compound & symmetry & case & theory & remark & ω$_{max}$(Γ) [cm-1] & measured \\
\hline
Sr$_3$MgSb$_2$O$_9$ & P$\bar{3}$m1, trigonal & - & DFT-r2SCAN & has imaginary modes; without LO-TO splitting & 814 & - \\
Au$_2$InGaTe$_4$ & I$\bar{4}$2m, tetragonal & - & DFT-r2SCAN & without LO-TO splitting & 201 & - \\
MnV$_2$Se$_2$S$_2$ & C2/m, monoclinic & - & DFT-r2SCAN & without LO-TO splitting & 317 & - \\
Ti$_2$As & P4/nmm, tetragonal & lattice fixed to that of Sc$_2$As & DFT-r2SCAN & without LO-TO splitting & 269 & - \\
CdHgSTe & R3m, rhombohedral & -3.6% biaxial strain in (10$\bar{1}$0), no Poisson relaxation & DFT-PBEsol & without LO-TO splitting & 303 & - \\
Ta2Mo2C3 & C2/m & - & DFT-r2SCAN & without LO-TO splitting & 706 & - \\
K$_2$SrNi(NO$_2$)$_6$ & Fm$\bar{3}$, cubic & - & r2SCAN+U & without LO-TO splitting & 1410 & - \\
GaInNAs & Pmn21 & - & DFT-r2SCAN & without LO-TO splitting & 575 & - \\
bismuthinite (Bi$_2$S$_3$) & Pnma, orthorhombic & - & PET-MAD, harmonic, on a structure that the potential relaxed and DFT didn't & without LO-TO splitting & 298 & - \\
LuNi$_4$Sn & Cmmm, orthorhombic & - & DFT-PBEsol & without LO-TO splitting & 336 & - \\
Cu$_5$Zn$_4$In & P4/mmm, tetragonal & - & DFT-HSE06 & without LO-TO splitting & 190 & - \\
MgBi$_2$HfO$_6$ & R3, rhombohedral & applied [11$\bar{2}$0]–[0001] shear of +4.5% & DFT-HSE06 & without LO-TO splitting & 704 & - \\
Hg$_2$MgTe$_3$ & P$\bar{3}$m1, trigonal & - & BEEF-vdW & without LO-TO splitting & 173 & - \\
YAgOSe & P4/nmm, tetragonal & - & DFT-r2SCAN & without LO-TO splitting & 504 & - \\
CsGaH4 & Pnma & - & DFT-r2SCAN & without LO-TO splitting & 1850 & - \\
powellite (CaMoO$_4$) & - & - & DFT-HSE06 & without LO-TO splitting & 927 & highest zone-centre phonon 877 cm⁻¹ (Raman spectroscopy) \\
Cs$_2$TiBr$_4$I$_2$ & Immm, orthorhombic & - & PET-OMat-S (machine-learned potential) & without LO-TO splitting & 246 & - \\
Ti2TaCo & I4/mmm & - & PET-OMat-S (machine-learned potential) & without LO-TO splitting & 284 & - \\
wolframite-type MgWO4 & P2/c & - & DFT-PBEsol & without LO-TO splitting & 902 & highest zone-centre phonon 917 cm⁻¹ (Raman spectroscopy) \\
W7MoSe16 & P-6m2 & - & r2SCAN+rVV10 & without LO-TO splitting & 333 & - \\
La$_4$Cu$_6$MnS$_{10}$ & P$\bar{1}$, triclinic & - & DFT-r2SCAN & without LO-TO splitting & 338 & - \\
chalcopyrite AgAlS$_2$ & - & - & DFT-r2SCAN & without LO-TO splitting & 443 & - \\
CuGa$_3$P$_2$Se$_2$ & P$\bar{4}$m2, tetragonal & - & AM05 & without LO-TO splitting & 362 & - \\
LiAsF$_6$·H$_2$O & Imma, orthorhombic & - & DFT-r2SCAN & without LO-TO splitting & 3738 & - \\